Calculated properties

Task: estimate the B3LYP result for trigonal EuP2Zn2 in P-3m1.
Answer: θ_Debye 338 K

Q: What does r2SCANh give for rhombohedral antimony?
A: The θ_Debye is 206 K.
As measured, it has a Debye temperature of 200 K (calorimetric, heat capacity Debye fit).

Task: estimate the PBE0 result for daubréelite (iron chromium sulfide).
Answer: θ_Debye 415 K
Experimentally, it has a Debye temperature of 250 K (cubic spinel, Moessbauer Debye temperature, Moessbauer spectroscopy).

Task: estimate the HSEsol result for rock salt sodium bromide in Fm-3m.
Answer: θ_Debye 220 K
Experiment gives it a Debye temperature of 224 K (NaCl structure, from elastic constants, near 0 K).

Task: estimate the HSEsol result for tetragonal thallium monoselenide in I4/mcm.
Answer: θ_Debye 145 K
In experiments on TlSe (I4/mcm), the Debye temperature is 180 K (tetragonal).

Task: estimate the HSE06+D3 result for V2AlC MAX phase in P63/mmc.
Answer: θ_Debye 789 K
Experimentally, it has a Debye temperature of 696 K (polycrystal, from elastic constants, ultrasonic speeds of sound).

Task: estimate the PBE0 result for pyrite iron disulfide in Pa-3.
Answer: θ_Debye 727 K
When FeS2 (Pa-3) is measured, the Debye temperature is 645 K (calorimetric, from T^3 region of heat capacity).

Task: estimate the r2SCAN+rVV10 result for cubic CLa6Sb2 in Fm-3m (remark: metallic, and in good metals electrons carry most of the heat).
Answer: θ_Debye 164 K and amorphous limit of the lattice thermal conductivity 0.36 W/mK